TiPt5Zn4 (space group P4/mmm) | r2SCAN meta-GGA | energy of formation: -0.7 eV per atom
Fe4Co3 (space group R3m) | r2SCAN meta-GGA | net moment: 2.4 μB per atom
DyNi2Ge2 (space group I4/mmm), (001) facet, top layer Ge, then 2 Ni | r2SCAN meta-GGA | work function: 4.6 eV
Sc5ZrAu4 (space group P4/mmm) | r2SCAN meta-GGA | field gradient Vzz (Zr): 3.89 ×10²¹ V/m² | field gradient's asymmetry (Zr): 0.00 | quadrupole coupling size (Zr): 16.5 MHz | highest NQR line (Zr): 4.96 MHz
NASICON-type KSn2(PO4)3 | r2SCAN meta-GGA | distance to the next valence band: 0.00 eV
Y2Ir3Pd2B4 (space group Fmmm) | r2SCAN meta-GGA | mean interband ε2 from 800 to 2500 nm: 27
BaV2O6·H2O (space group P212121) | revPBE (remark: it relaxed far from the starting structure) | volume: 16 Å³ per atom
rock-salt BaO (space group Fm-3m) | r2SCAN+rVV10 | TO phonon at Γ: 113 cm⁻¹ [lab value: zone-centre TO phonon = 132 cm⁻¹ (cubic)]
Hf4ZrVN4 (space group Cm) | DFT (PBEsol) | density of states within about 0.2 eV of the Fermi level: 0.463 states/eV per atom
Pd3Bi2Sb2 (space group C2/m) | r2SCAN meta-GGA | resistivity times mean free path along worst axis: 17.3 ×10⁻¹⁶ Ω m²
FeVO4·H2O (space group P-1) | r2SCAN+U | energy above hull: 0.0 meV/atom | density: 3.28 g/cm³ [lab value: density = 3.28 g/cm³ (schubnelite)]
CdI2-type HfS2 | r2SCAN+rVV10 (remark: without LO-TO splitting) | top optical phonon: 335 cm⁻¹ [lab value: highest zone-centre phonon = 337.4 cm⁻¹ (1T, single crystal, 300 K, Raman scattering)]
I-4 ZnIn2Te4(100) on Fm-3m LiI(100) | r2SCAN+rVV10 with HSE06 band edges | valence offset (film less substrate): 0.389 eV | conduction offset (film less substrate): -3.13 eV
Rb5PtO2Se (space group P4/mmm) | r2SCAN+rVV10 | electrons per atom (filled shells, Rb 4p): 6.0 | band centre from the valence band top (filled shells, Rb 4p): -12.21 eV | electrons per atom (filled shells, Pt 5d): 8.6 | band centre from the valence band top (filled shells, Pt 5d): -2.78 eV | electrons per atom (filled shells, O 2p): 5.1 | band centre from the valence band top (filled shells, O 2p): -3.44 eV
NiAlCrO4 (space group P41) | HSE06 hybrid DFT | calculated least direct gap: 3.98 eV
stannite-type CuZn2GaSe4, Ga-on-Zn antisite, Δμ at the growth limit of lowest defect ΔHf | r2SCAN with HSE06 band edges | formation energy with Fermi level at valence band top (charge +1): -0.67 eV | formation energy with Fermi level at valence band top (charge 0): 1.11 eV | formation energy with Fermi level at valence band top (charge -1): 3.26 eV